Entropy at 300 K, by material and method

gamma-CuBr (F-43m)
- calculated, DFT-PBEsol: 88.28 J/(K mol CuBr)
- expt.: 96.1 J/(mol K) (standard entropy, 298.15 K, evaluated compilation)
- expt.: 96.2 J/(mol K) (standard entropy, 298 K)

hexagonal La2O3 (P-3m1)
- calculated, DFT-PBEsol: 130.1 J/(K mol La2O3)
- calculated, DFT-r2SCAN: 130.5 J/(K mol La2O3)
- expt.: 127.3 J/(mol K) (standard entropy, 298.15 K, evaluated compilation)

L12 AuCu3
- calculated, PET-OMAD-S (machine-learned potential): 145.4 J/(K mol AuCu3)
- calculated, DFT-PBEsol: 142.9 J/(K mol AuCu3)
- expt.: 37.15 J/(mol K) for Cu0.75Au0.25 (standard entropy, S(298.15 K) - S(0) from isothermal calorimetry)

scheelite-type PbWO4
- calculated, DFT-PBEsol: 165.2 J/(K mol PbWO4)
- calculated, PET-OMAD-S (machine-learned potential): 168.9 J/(K mol PbWO4)
- expt.: 167.4 J/(mol K) (standard entropy, 298 K)
- expt.: 168 J/(mol K) (standard entropy, tetragonal)

scheelite-type CaMoO4
- calculated, DFT-r2SCAN: 118.6 J/(K mol CaMoO4)
- calculated, DFT-PBEsol: 123.1 J/(K mol CaMoO4)
- calculated, PET-OMAD-S (machine-learned potential): 124.9 J/(K mol CaMoO4)
- expt.: 122.6 J/(mol K) (standard entropy, single crystal, 298 K)
- expt.: 29.3 cal/(mol K) (standard entropy, 298 K)
- expt.: 122 J/(mol K) (standard entropy, 298.15 K, low-temperature calorimetry)

epsilon-FeSi
- calculated, PET-OMAD-S (machine-learned potential): 39.68 J/(K mol FeSi)
- calculated, DFT-PBEsol: 36.76 J/(K mol FeSi)
- calculated, DFT-r2SCAN: 35.08 J/(K mol FeSi)
- expt.: 11 cal/(mol K) (standard entropy, 298 K)
- expt.: 44.7 J/(mol K) (standard entropy, 298.15 K)
- expt.: 11 cal/(mol K) (standard entropy, ε, 298 K)

zinc-blende InAs (F-43m)
- calculated, DFT-PBE: 79.92 J/(K mol InAs)
- calculated, DFT-PBEsol: 78.3 J/(K mol InAs)
- calculated, PET-OMAD-S (machine-learned potential): 78.44 J/(K mol InAs)
- expt.: 75.701 J/(mol K) (standard entropy, 298 K)
- expt.: 75.7 J/(mol K) (standard entropy, single crystal, 298 K)
- expt.: 74.7 J/(mol K) (standard entropy, 298 K)
- expt.: 75.5 J/(mol K) (standard entropy, 298.15 K, adiabatic calorimetry)

LaB6 (Pm-3m)
- calculated, DFT-PBEsol: 83.72 J/(K mol LaB6)
- expt.: 83 J/(mol K) (standard entropy, cubic)
- expt.: 83.16 J/(mol K) (standard entropy, 298 K)

D022 TiAl3
- calculated, PET-OMAD-S (machine-learned potential): 91.24 J/(K mol TiAl3)
- calculated, DFT-PBEsol: 89.52 J/(K mol TiAl3)
- calculated, DFT-r2SCAN: 87 J/(K mol TiAl3)
- expt.: 94.6 J/(mol K) (standard entropy, γ, 298 K)
- expt.: 92.4 J/(mol K) (standard entropy, powder, 298.15 K, adiabatic calorimetry)

B2 NiAl
- calculated, DFT-PBEsol: 51.3 J/(K mol NiAl)
- calculated, DFT-PBE: 53.5 J/(K mol NiAl)
- calculated, DFT-r2SCAN: 49.74 J/(K mol NiAl)
- calculated, DFT (LDA): 50.54 J/(K mol NiAl)
- calculated, PET-OMAD-S (machine-learned potential): 52.9 J/(K mol NiAl)
- expt.: 54.1 J/(mol K) (standard entropy, cubic, 298 K)
- expt.: 12.93 cal/(mol K) (standard entropy, CsCl type, 298 K)

A15 V3Si
- calculated, DFT-PBEsol: 97.16 J/(K mol V3Si)
- calculated, PET-OMAD-S (machine-learned potential): 93.88 J/(K mol V3Si)
- expt.: 101.46 J/(mol K) (standard entropy, 298 K)
- expt.: 97.9 J/(mol K) (standard entropy, cubic, 298 K)
- expt.: 101.46 J/(mol K) (standard entropy, 298 K)

tetragonal PbTiO3
- calculated, DFT-PBEsol: 124.1 J/(K mol PbTiO3)
- calculated, DFT-r2SCAN: 120.3 J/(K mol PbTiO3)
- calculated, PET-OMAD-S (machine-learned potential): 126.8 J/(K mol PbTiO3)
- expt.: 26.75 cal/(mol K) (standard entropy, distorted CaTiO3 type, 298 K)
- expt.: 112 J/(mol K) (standard entropy, 298 K)

RhO2 (P42/mnm)
- calculated, DFT-PBEsol: 46.29 J/(K mol RhO2)
- expt.: 45.12 J/(mol K) (standard entropy, 298.15 K, second-law value from solid-state emf at 850-1050 K)

monoclinic NiP2 (C2/c)
- calculated, DFT-r2SCAN: 61.71 J/(K mol NiP2)
- calculated, DFT-PBEsol: 64.56 J/(K mol NiP2)
- calculated, PET-OMAD-S (machine-learned potential): 63.66 J/(K mol NiP2)
- expt.: 73.3 J/(mol K) (standard entropy, 298 K)

chalcopyrite ZnGeAs2
- calculated, DFT-PBEsol: 135.7 J/(K mol ZnGeAs2)
- calculated, PET-OMAD-S (machine-learned potential): 135.9 J/(K mol ZnGeAs2)
- expt.: 150.7 J/(mol K) (standard entropy)

zircon (ZrSiO4)
- calculated, DFT (LDA): 84.24 J/(K mol ZrSiO4)
- calculated, DFT-r2SCAN: 83.4 J/(K mol ZrSiO4)
- calculated, PET-OMAD-S (machine-learned potential): 87 J/(K mol ZrSiO4)
- calculated, DFT-PBEsol: 86.34 J/(K mol ZrSiO4)
- expt.: 84 J/(mol K) (standard entropy, zircon, 298 K)
- expt.: 20.2 cal/(mol K) (standard entropy, zircon, 298 K)